Compound; Symmetry; System; Method; Remark; Result; experimental value
ZnGa2O4; Fd-3m; temperature: 300; Boltzmann equation in PET-OMat, on a structure that the potential relaxed and DFT didn't; -; "off-diagonal fraction κOD/κL at 300 K (phonon Boltzmann transport, MLFF) 4.00 %; fraction of the scattering of heat-carrying phonons arising from four-phonon (4ph) processes at 300 K in a Boltzmann transport calculation with a machine learning interatomic potential (MLIP) 4.0 %; cutoff MFP giving half of the total lattice thermal conductivity at 300 K by the BTE with a machine-learned force field 107.1 nm; BTE-calculated a-axis lattice thermal conductivity κL at T = 300 K using a machine learning potential (MLP) 18.52 W/m-K; b-axis lattice thermal conductivity at 300 K (machine-learned interatomic potential, phonon BTE) 18.52 W/m-K; c-axis lattice thermal conductivity at 300 K from the Boltzmann transport equation with a machine-learned potential 18.52 W/m-K"; thermal conductivity = 22.13 W/(m K) (spinel, single crystal, 298 K), thermal conductivity = 22.1 W/(m K) (spinel, single crystal, 298 K)
MgSiO3; R32; external pressure of 4 GPa; DFT (r2SCAN); -; cell volume per atom 8.5 A^3/atom; MgSiO3 (Pbca) at ambient pressure: volume = 10.43 Å³/atom (diffraction)
LaPt4Ge12; Im-3; -; DFT (r2SCAN); -; "dip position in the reflection spectrum 690 nm; reflectance at the local minimum of the reflection spectrum 43 %"; -
Ag2In2TeSe3; C2; -; DFT (r2SCAN); -; formation enthalpy -0.49 eV atom⁻¹; -
monoclinic HfO2; -; (Ca_Hf–Sn_Hf) defect complex; DFT (r2SCAN); some electrons of Ca_Hf–Sn_Hf(-4) may be the host's own; transition level ε(2−/4−) measured from the VBM 4.18 eV; -
Ag2ZnGa; Fm-3m; -; DFT (r2SCAN); -; "nearest-neighbour bond length d(Ag–Ga) 2.76 Å; nearest-neighbour bond length d(Ag–Zn) 2.76 Å"; -
LiCuHg2Br6; P1; -; r2SCAN+rVV10; -; "Cu quadrupolar coupling constant CQ (absolute value) 44.0 MHz; highest pure quadrupole resonance frequency of copper 22.0 MHz"; -
MgSc2O4; R3m; -; SCAN+rVV10; -; conduction-band effective mass 0.97 m_0; -
TlPb; R-3m; -; DFT (r2SCAN); -; "modulus of rigidity (G) 8 GPa; E 23 GPa"; -
TaNb2S6H3; Cm; -; HSE06+D3(BJ); -; bulk modulus 74 GPa; -
Mg2Pt; I4/mcm; -; DFT (r2SCAN); -; "vibrational Helmholtz free energy at 50 K 33 meV atom⁻¹; vibrational Helmholtz free energy at 100 K 30 meV atom⁻¹; vibrational Helmholtz free energy at 200 K 12 meV atom⁻¹; vibrational Helmholtz free energy at 298 K -16 meV atom⁻¹; vibrational Helmholtz free energy at 600 K -146 meV atom⁻¹; vibrational Helmholtz free energy at 1000 K -377 meV atom⁻¹"; -
Ta2O5; Cmmm; -; hybrid DFT (HSE06); -; formation enthalpy -2.94 eV atom⁻¹; Ta2O5 (β): formation enthalpy = -489 kcal/mol, or -3.029 eV/atom (powder, 298.15 K, combustion bomb calorimetry)
(100)-oriented Mn2GeO4 surface; Pnma; -; r2SCAN+U; -; VBM depth below vacuum 4.43 eV; -
Ga2TeS; P-3m1; -0.8% uniaxial strain along [1-100]; r2SCAN+D3(BJ); -; cell volume per atom 25.7 A^3/atom; -
Y3MgAgAu2Al2; Amm2; -; DFT (r2SCAN); -; "unscreened plasma frequency 3.76 eV; rms Fermi velocity ⟨v_F²⟩^(1/2) 4.60 ×10⁵ m/s; ρ0λ product 17.6 ×10⁻¹⁶ Ω m²; plasma frequency along the direction where it is lowest 2.40 eV; maximum plasma frequency 5.43 eV; product of resistivity and electron mean free path along the most favourable axis 8.83 ×10⁻¹⁶ Ω m²"; -
AlHBr; C2/m; in the unit cell of InHBr; DD-r2SCANH; -; theoretical minimum direct band gap 2.961 eV; -
Ca2BiZrO6; R3; -; DFT (r2SCAN); -; "phonon band centre 292 cm^-1; Debye temp. (from avg. phonon frequency) 560 K; maximum phonon gap 63 cm^-1; vibrational energy at 0 K 54.3 meV atom⁻¹; cv at 298 K 0.436 J/g·K"; -
LaRh2B2C; I4/mmm; -; DFT (r2SCAN); -; "zz component of the La electric-field-gradient tensor in its principal axis system 4.23 ×10²¹ V/m²; η of the EFG at La 0.00; La quadrupolar coupling constant CQ (absolute value) 21.1 MHz; highest pure quadrupole resonance frequency of lanthanum 4.52 MHz; zz component of the Rh electric-field-gradient tensor in its principal axis system 12.2 ×10²¹ V/m²; η of the EFG at Rh 0.00"; -
BeZn4S4Se; Imm2; -; PET-OMat-S (machine-learned potential); -; formation enthalpy -0.81 eV atom⁻¹; -
Mg2Sn2AsP3; C2; (001) surface, ending in half a plane of As over Mg; r2SCAN+rVV10; -; "surface energy γ̄ (mean of top and bottom surfaces) 0.91 J/m²; unoccupied surface-state position below the conduction band edge 0.47 eV; mean direction-averaged surface stress (tensile positive) 2.1 N/m"; -
SiO2; I-4; -; DFT (r2SCAN); -; theoretical electronic band gap 6.46 eV; SiO2 (hexagonal, P3121): band gap = 8.9 eV (direct)
4H hexagonal Ag; -; -1.2% axial strain in the [11-20] direction; HISS; -; lowest zone-center optical phonon frequency (negative if imaginary) 42.67 cm^-1; -
Cs2TiSe3; Cmcm; +1% isotropic strain within the (010) plane; PET-MAD-S 1.6 (machine-learned potential); -; "strain energy 0.923 meV atom⁻¹; mean in-plane stress (negative in compression) 0.415 GPa"; -
C10H28ClN5O11S; C2; -; r2SCAN+rVV10; -; "zz component of the S electric-field-gradient tensor in its principal axis system 1.10 ×10²¹ V/m²; η of the EFG at S 0.84; S quadrupolar coupling constant CQ (absolute value) 1.85 MHz; highest pure quadrupole resonance frequency of sulfur 1.03 MHz; zz component of the Cl electric-field-gradient tensor in its principal axis system 2.33 ×10²¹ V/m²; η of the EFG at Cl 0.11"; -
wurtzite BeO; P63mc; Ga on Be's site, in the growth that favours it most; r2SCAN with HSE06 band edges; -; E_form (EF at midgap) 2.15 eV; -
CaZr2SO8; Cmmm; -; MACE-MPA-0 (machine-learned potential); -; lowest zone-center optical phonon frequency (negative if imaginary) 81.12 cm^-1; -
LiB6C; Amm2; -; DFT (r2SCAN); -; "Pugh's ratio B/G 1.05; speed of sound (longitudinal) 14.0 km s⁻¹; transverse elastic wave velocity vt 9.10 km s⁻¹; average sound speed v_avg 9.98 km s⁻¹; TD 1523 K; amorphous limit of the lattice thermal conductivity 4.7 W/m-K"; -
Sr6TeSe5; C2/m; at T = 300 K; r2SCAN+rVV10; -; "median mean free path of heat carriers 35 nm; thermal-conductivity-weighted median phonon group velocity 2.0 km s⁻¹; median heat-carrier lifetime 16 ps"; -
Zr2Ta4Ga3C3; C2/c; -; DFT (r2SCAN); -; "zz component of the Zr electric-field-gradient tensor in its principal axis system 1.87 ×10²¹ V/m²; η of the EFG at Zr 0.85; Zr quadrupolar coupling constant CQ (absolute value) 7.97 MHz; highest pure quadrupole resonance frequency of zirconium 2.16 MHz"; -
KNiF2Cl2; P4/mmm; -; r2SCAN-L; -; N(E) within ~0.2 eV of EF 0.220 states/eV per atom; -
Li2GeF6; P42/mnm; Sb_Ge; r2SCAN with HSE06 band edges; -; PL FWHM (300 K, hole capture, initial charge 0) 0.94 eV; -
α-FeP4; P21/c; Ge_P, 4e site, x = 0.07, y = 0.72, z = 0.86, in the growth limit that most favours the defect; r2SCAN with HSE06 band edges; -; E_form (EF at midgap) 0.71 eV; -